ordered Ga0.2Al0.8N in Immm, orthorhombic, +3% uniaxial strain along [010] by PET-OMat-S (machine-learned potential) => volume 8.8 Å3/atom
WN2 in Fd-3m, cubic by DFT (LDA) => volume 24.8 Å3/atom [measured: WN2 (R-3m): volume = 13.18 Å³/atom (diffraction)]
Na3LaBi2S6 in C2/m, monoclinic by DFT (r2SCAN) => volume 24.4 Å3/atom
Pd2SiGe2 in R3m, rhombohedral by DFT (PBEsol) => volume 20.3 Å3/atom
Ba8Rh2Pd in C2/m, monoclinic by DFT (r2SCAN) => volume 46.8 Å3/atom
Cu2Pd3Se8 in C2/m, monoclinic by DFT (r2SCAN) => volume 21.0 Å3/atom
4H-SiC in P63mc, hexagonal, -1.5% biaxial strain in the (10-10) plane by DFT (PBEsol) => volume 10.1 Å3/atom [measured: unstrained SiC (R3m): volume = 10.34 Å³/atom (diffraction)]
ZrNbS3Te in P3m1, trigonal by DFT (LDA) => volume 21.4 Å3/atom
SnCd3STe3 in P3m1, trigonal, -0.8% biaxial strain in the (11-20) plane by DFT (PBEsol) => volume 32.7 Å3/atom
SrMg2Cu4 in I4/mcm, tetragonal by DFT (r2SCAN) => volume 18.4 Å3/atom
PmNiSi3 in I4mm by DFT (r2SCAN) => volume 16.2 Å3/atom
Rb3Br2Cl in Immm by r²SCAN+rVV10 => volume 38.4 Å3/atom
δ-SrSiO3 by DFT (r2SCAN) => volume 14.2 Å3/atom [measured: SrSiO3 (C2/c): volume = 14.87 Å³/atom (293 K, diffraction)]
MnIr3 in Pmm2, orthorhombic by DFT (r2SCAN) => volume 14.0 Å3/atom
SrY2Se4 in P2/m by hybrid DFT (HSE06) => volume 30.3 Å3/atom
NaSrSb in F-43m, cubic by DFT (r2SCAN) => volume 37.1 Å3/atom
CaMn3Ge in P4/nmm by DFT (r2SCAN) => volume 18.6 Å3/atom
TlGeIO6 in P312, trigonal by DFT (r2SCAN) => volume 15.6 Å3/atom
PbHfO3 in R3c, rhombohedral by DFT (PBEsol) => volume 13.8 Å3/atom [measured: PbHfO3 (Pbam): volume = 14.10 Å³/atom (100 K, diffraction)]
Be2Zn2TeS3 in Cm by optPBE-vdW => volume 19.4 Å3/atom
Zr3Fe4Ge2Si2 in Immm, orthorhombic by DFT (r2SCAN) => volume 15.2 Å3/atom
LiBiGe3Te5 in R3m, rhombohedral by r²SCAN+rVV10 => volume 27.8 Å3/atom
Mo8BS16Cl3 in R32 by r²SCAN+rVV10 => volume 19.8 Å3/atom
TaMoFe4 in F-43m, cubic by DFT (r2SCAN) => volume 13.2 Å3/atom